First-principles data

- zinc-blende gallium phosphide, defect pair of P-site O and P-site Te: HSE06 (remark: the host may rearrange around O_P–Te_P(0)) association energy (> 0 is attractive) for O(P)′ + Te(P)^• → (O(P)–Te(P))^× 1.03 eV
- monoclinic C16H12N2S2 (P21/m): HSE06 calculated bandgap 2.46 eV
- α-titanium (P63/mmc), +1% biaxial strain parallel to (11-20): PET-OMat-S (machine-learned potential) atomic volume 17.6 A^3/atom; vs measured: unstrained Ti (P63/mmc): volume = 17.66 Å³/atom (diffraction)
- Bi2SbGaS6 (R3m): BEEF-vdW (remark: doubtful) CBM effective mass 0.32 mₑ
- monoclinic Mg16PdAl12 (Cm): r²SCAN main component V_zz of the EFG tensor at Pd -3.90 ×10²¹ V/m², η_Q(Pd) 0.58, magnitude of the Pd quadrupole coupling constant 62.2 MHz, highest Pd NQR frequency 17.6 MHz
- rhombohedral Zr3S2Se4 (R3), +2% [0001] uniaxial strain: HSE06+D3 lowest q = 0 optical phonon frequency ν_opt (minus sign if imaginary) 64.44 cm-1
- alpha-Al2O3 (R-3c), La on Al's site next to a vacancy of Al: HSE06 (remark: La_Al–v_Al can rearrange into a lower defect) net spin moment at charge -1 0 μB
- delta′-niobium nitride (P63/mmc): PET-OMat-S (machine-learned potential) atomic volume 10.9 A^3/atom; vs measured: volume = 10.55 Å³/atom (diffraction)
- orthorhombic NaLiGa2 (Cmcm), NSP calculation: r2SCAN+rVV10 enthalpy of formation -0.15 eV atom⁻¹
- Cu3Ni3Sn2 (Fmmm): WC DOS within ~0.2 eV of E_F 0.572 states/eV per atom
- InGaAs2(001) [zincblende (100)]/TmOI(001) stack: r2SCAN+rVV10 interfacial work of separation 0.192 J/m², minimum distance across the interface d_min 3.80 Å, interface dipole potential step ΔV 0.202 eV
- hexagonal Ta2ZnAl3 (P63/mmc): r²SCAN average atomic basin volume of tantalum from Bader analysis 18.5 Å³, average atomic basin volume of zinc from Bader analysis 18.2 Å³, average atomic basin volume of aluminum from Bader analysis 10.6 Å³
- triclinic C15H11BrN2O (P-1): r2SCAN+rVV10 density-of-states mass of conduction electrons 4.2 mₑ, effective density of states at the conduction band edge at 300 K 2.2e+20 per cm³, energy separation to the next conduction band 0.04 eV, m_h 6.0 mₑ, effective hole mass for density of states calculations 6.8 mₑ, effective valence band density of states (300 K) 4.4e+20 per cm³
- MgAg6Bi (P-6m2): PBEsol DOS within ~0.4 eV of E_F 0.330 states/eV per atom
- trigonal Ca15Mg6Sb4As2S12 (P3): r2SCAN+rVV10 enthalpy of formation -1.77 eV atom⁻¹
- tetragonal ZnAmCl4 (I41/a): r2SCAN+rVV10 in-plane electron effective mass m*_ab 0.37 mₑ, m_e* along c 0.44 mₑ